formula, symmetry, functional, cell volume per atom [Å³/atom], observed
InCoF₆, R-3, MACE-MPA-0 (machine-learned potential), 15.3, -
Mg₁₆Cr₇SbN₂₄, Pm, r2SCAN, 12.0, -
Ti₂AuGa, Pmm2, r2SCAN, 16.4, -
CsPb₂VBr₈, P-1, r2SCAN+U+rVV10, 33.2, -
Th₂C₂Bi, C2/c, r2SCAN, 22.7, -
TiPtZn, Cmcm, HSE03, 15.4, -
LiCaNp2O8, Cm, r2SCAN+U, 13.7, -
ZnPo, F-43m, HSE06+D3, 30.4, volume = 31.39 Å³/atom (diffraction)